r²SCAN run on Ca3La2Ir3O14 (C2/m) finished: n(O 2p) per atom summed over filled states = 4.9, normalized first moment of the occupied O 2p projected density of states about EF = -3.16 eV
r2SCAN+U run on DyCrO3 (Pnma) finished: cell volume per atom = 10.9 Å3/atom [measured: volume 10.97 Å³/atom (diffraction)]
r²SCAN run on double perovskite Sr2SmSbO6, T/K = 600 finished: size of cubic forces relative to harmonic forces in per cent for classical thermal motion = 20, percentage share of four-phonon interactions in the scattering of heat-conducting phonons = 17, percentage of κ_lat carried by phonon coherences = 33
r2SCAN+U run on CrVO3 (P1) finished: formation energy = -2.44 eV/atom
HSE06 + spin-orbit coupling run on Cs2Li2GeO4 (P-1), holes (remark: The holes are so heavy that they may hop rather than move in bands, which the calculation assumes) finished: Seebeck coefficient at 900 K and a carrier concentration of 1e+18 cm⁻³ = 818 μV/K, Seebeck coefficient at 900 K and a carrier concentration of 1e+19 cm⁻³ = 619 μV/K, Seebeck coefficient at 900 K and a carrier concentration of 1e+20 cm⁻³ = 421 μV/K, Seebeck coefficient at 900 K and a carrier concentration of 1e+21 cm⁻³ = 224 μV/K
r²SCAN run on Pt5ZnGe (P4/mmm) (remark: metallic, and in good metals electrons carry most of the heat) finished: bulk modulus divided by modulus of rigidity = 2.91, longitudinal wave velocity = 4.30 km s⁻¹, transverse speed of sound = 2.09 km s⁻¹, mean sound velocity vm = 2.35 km s⁻¹, Debye temperature θD = 280 K, minimum phonon thermal conductivity = 0.75 W m⁻¹ K⁻¹
r2SCAN+U run on YTi(PO4)2 (C2) finished: P–O nearest-neighbor distance = 1.52 angstrom, Ti–O nearest-neighbor distance = 1.93 angstrom, Y–O nearest-neighbor distance = 2.30 angstrom
r2SCAN+rVV10 run on hexagonal RbTa7Mo2N10 (P63/mmc, no. 194) finished: modulus of rigidity (G) = 192 GPa, Young modulus = 475 GPa
r²SCAN run on rhombohedral Sr2Pd3Ge(0001) (R-3m, no. 166), outermost layer Ge, subsurface Sr and, on the other side, outermost layer Sr, subsurface 3 Pd finished: surface energy averaged over both terminations = 0.71 J/m2, tensile surface stress averaged over both faces and all in-plane directions = 2.6 N/m
r²SCAN run on B2 YbAu finished: DOS at EF = 0.98 per eV per atom
r²SCAN run on hexagonal MgPt2Ge (P63/mmc, no. 194) finished: average formation energy E_f for a vacancy set = 1.19 eV
r2SCAN+rVV10 run on trigonal platinum ditelluride (P-3m1, no. 164) finished: Fermi-level density of states g(EF) in the presence of SOC = 0.42 per eV per atom
r²SCAN run on Y2SiO4Se (Pbcm) finished: αe = 4.14, electron-polaron binding energy Eb = 195 meV, hole Fröhlich parameter αh = 4.13, polaronic binding energy of a hole = 200 meV, averaged LO-phonon energy ELO = 45 meV
r²SCAN run on AgP2 (P21/c), at 300 K finished: κL along a = 1.1 W m⁻¹ K⁻¹, κph ∥ b = 1.1 W m⁻¹ K⁻¹, lattice thermal conductivity κl in the c direction = 1.6 W m⁻¹ K⁻¹ [measured: thermal conductivity 1.2 W/(m K) (polycrystal, 295 K, less the electrons' part, lattice part of the measured thermal conductivity)]
r²SCAN run on CaAlB3O7 (Cmme), at 600 K finished: median mean free path (MFP) of heat-conducting phonons = 4.0 nm, thermal-conductivity-weighted median phonon group velocity = 4.5 km s⁻¹, median phonon scattering time for heat-carrying modes = 1.1 ps
r2SCAN+rVV10 with HSE06 band edges run on 2H-MoSe2 (P63/mmc), Re on Mo's site finished: emission linewidth at 300 K for hole capture by the 0 charge state = 0.24 eV